Benchmark for rock-salt PbSe

Electronic dielectric constant
- calculated, RPBE: 18
- calculated, PBE0: 15.5
- calculated, r²SCAN+rVV10 with independent particles and r²SCAN+rVV10's gap, on the r²SCAN+rVV10 structure: 17.7
- calculated, r²SCAN, on the r²SCAN+rVV10 structure: 17.6
- calculated, GGA-PBE: 20.2
- calculated, HSE: 16.6
- calculated, B3LYP: 14.6
- calculated, r²SCAN+rVV10 and r²SCAN: 17.58
- calculated, revPBE+D3: 21.4
- calculated, revPBE: 18.5
- calculated, HSE06+D3: 17.8
- calculated, r²SCAN: 17.58
- calculated, r²SCAN+rVV10 shifted to the HSE06 gap: 16.8
- calculated, PBE+D3: 21.9
- expt.: 24 (cubic)
- expt.: 25.2 (rock-salt)

Volume
- calculated, PW91: 29.85 Å³/atom
- calculated, PBE0: 29.31 Å³/atom
- calculated, HSE: 29.38 Å³/atom
- calculated, GFN1-xTB (tight binding): 25.98 Å³/atom
- calculated, PBE+rVV10L: 29.43 Å³/atom
- calculated, vdW-DF-cx: 29.34 Å³/atom
- calculated, AM05: 28.75 Å³/atom
- calculated, GGA-PBEsol: 28.39 Å³/atom
- calculated, r²SCAN-L: 29.71 Å³/atom
- calculated, rSCAN: 29.4 Å³/atom
- calculated, GGA-PBE: 30.03 Å³/atom
- calculated, vdW-DF2: 32.94 Å³/atom
- calculated, r²SCAN: 29.47 Å³/atom
- calculated, rVV10: 30.4 Å³/atom
- expt.: 28.71 Å³/atom (diffraction)
- expt.: 28.45 Å³/atom (120 K, diffraction)

Band gap
- calculated, GW (G0W0@PBE): 0.60 eV
- calculated, GW (G0W0@PBEsol): 0.70 eV
- calculated, PBE0, on the r²SCAN+rVV10 structure: 1.27 eV
- calculated, WC: 0.17 eV
- calculated, PBE0: 1.35 eV
- calculated, MS2: 0.37 eV
- calculated, mBJ: 0.86 eV
- calculated, GGA-PBE: 0.43 eV
- calculated, GGA-PBEsol: 0.17 eV
- calculated, DFT-LDA: 0.22 eV
- calculated, GW (G0W0@HSE06): 0.94 eV
- calculated, B3LYP, on the r²SCAN+rVV10 structure: 1.21 eV
- calculated, r²SCAN: 0.66 eV
- calculated, HSE: 0.75 eV
- expt.: 0.27 eV (cubic, 300 K)

Transverse speed of sound
- calculated, HSE: 1.926 km/s
- calculated, r²SCAN+rVV10: 1.93 km/s
- calculated, PET-OMat-S (machine-learned potential): 1.682 km/s
- calculated, r²SCAN: 1.915 km/s
- calculated, SevenNet-l3i5 (machine-learned potential): 1.647 km/s
- calculated, optB88-vdW: 1.875 km/s
- calculated, SevenNet-0 (machine-learned potential): 1.537 km/s
- calculated, GGA-PBE: 1.86 km/s
- calculated, GGA-PBEsol: 1.904 km/s
- calculated, rSCAN: 1.919 km/s
- calculated, SCAN: 1.916 km/s
- calculated, DFT-LDA: 1.934 km/s
- calculated, r²SCAN, from the elastic constants: 1.91 km/s
- calculated, GAM: 1.804 km/s
- expt.: 1760 m/s, or 1.76 km/s (NaCl type)
- expt.: 1750 m/s, or 1.75 km/s (300 K, ultrasonic pulse-echo)

Electron mass
- calculated, HSE06 with spin–orbit coupling: 0.069 m_e
- calculated, r²SCAN: 0.148 m_e
- calculated, GGA-PBE: 0.132 m_e
- calculated, rev-vdW-DF2: 0.12 m_e
- calculated, SCAN: 0.141 m_e
- calculated, WC: 0.115 m_e
- calculated, HSE06 with spin-orbit coupling where it matters, over all directions: 0.07 m_e
- calculated, PW91: 0.128 m_e
- calculated, GGA-PBEsol: 0.121 m_e
- calculated, r²SCAN+rVV10: 0.17 m_e
- expt.: 0.3 m_e (NaCl type, 300 K, density-of-states)
- expt.: 0.07 m_e (300 K)

Lattice thermal conductivity at 300 K
- calculated, Slack's formula on r²SCAN's elastic constants: 9.6 W/(m K)
- calculated, Boltzmann equation in PBEsol: 1.9 W/(m K)
- calculated, GGA-PBEsol: 1.951 W/(m K)
- expt.: 1.7 W/(m K) (thermal conductivity, lattice part, approximate)
- expt.: 2 W/(m K) (thermal conductivity, 300 K)
- expt.: 1.6 W/(m K) (thermal conductivity, 300 K, experimental lattice conductivity quoted from El-Sharkawy 1983)

Lattice constant a
- calculated, RPBE: 6.296 Å
- calculated, HSE: 6.171 Å
- calculated, optB88-vdW: 6.202 Å
- calculated, vdW-DF3-opt2: 6.152 Å
- calculated, r²SCAN0: 6.157 Å
- calculated, GGA-PBEsol: 6.102 Å
- calculated, r²SCAN: 6.179 Å
- calculated, revTPSS: 6.154 Å
- calculated, BEEF-vdW: 6.279 Å
- calculated, r²SCAN+rVV10: 6.14 Å
- calculated, PBE0: 6.167 Å
- calculated, SCAN: 6.151 Å
- calculated, DFT-LDA: 6.038 Å
- calculated, GGA-PBE: 6.217 Å
- expt.: 6.13 Å (powder X-ray diffraction)
- expt.: 6.124 Å (halite, 298 K)

Heat capacity at 300 K
- calculated, GGA-PBEsol: 51.04 J/(K mol PbSe)
- calculated, GGA-PBE: 51.78 J/(K mol PbSe)
- calculated, DFT-LDA: 50.48 J/(K mol PbSe)
- calculated, r²SCAN+rVV10: 51.2 J/(K mol PbSe)
- calculated, r²SCAN+rVV10, quasi-harmonic to first order, at constant pressure, with the electrons' part, if any: 51.2 J/(K mol PbSe)
- calculated, PET-OMAD-S (machine-learned potential): 51.36 J/(K mol PbSe)
- expt.: 50.2 J/(mol K) (heat capacity)
- expt.: 50.6 J/(mol K) (heat capacity, single crystal, 298.15 K, evaluated from fit to measured data)

Cohesive energy
- calculated, AFQMC, on the r²SCAN+rVV10 structure: 3.56 eV/atom
- calculated, GGA-PBE: 3.35 eV/atom
- calculated, AFQMC: 3.533 eV/atom
- calculated, r²SCAN: 3.35 eV/atom
- calculated, r²SCAN+rVV10: 3.57 eV/atom
- calculated, RPA, on the r²SCAN+rVV10 structure: 3.32 eV/atom
- calculated, the RPA on formation and cohesion (on r²SCAN's orbitals): 3.31 eV/atom
- expt.: 523 kJ/mol, or 2.71 eV per atom (heats of formation)

TO phonon
- calculated, r²SCAN: 29.4 cm⁻¹
- calculated, optB88-vdW: 42.3 cm⁻¹
- calculated, HSE: 28.5 cm⁻¹
- calculated, PBE0: 22.4 cm⁻¹
- calculated, PET-MAD, harmonic, on a structure that the potential relaxed and DFT didn't: 46.5 cm⁻¹
- calculated, OFR2: 49.4 cm⁻¹
- calculated, vdW-DF3-opt2: 50 cm⁻¹
- calculated, r²SCAN-L: 28.4 cm⁻¹
- calculated, DFT-LDA: 56 cm⁻¹
- calculated, PBE+D3: 53.1 cm⁻¹
- calculated, GGA-PBEsol: 50.3 cm⁻¹
- calculated, r²SCAN+D4: 38 cm⁻¹
- calculated, GGA-PBE: 30.9 cm⁻¹
- calculated, rev-vdW-DF2: 48 cm⁻¹
- expt.: 44 cm⁻¹ (300 K)
- expt.: 5.4 meV, or 43.6 cm⁻¹ (far-infrared reflection)
- expt.: 5.5 meV, or 44.4 cm⁻¹ (rock-salt)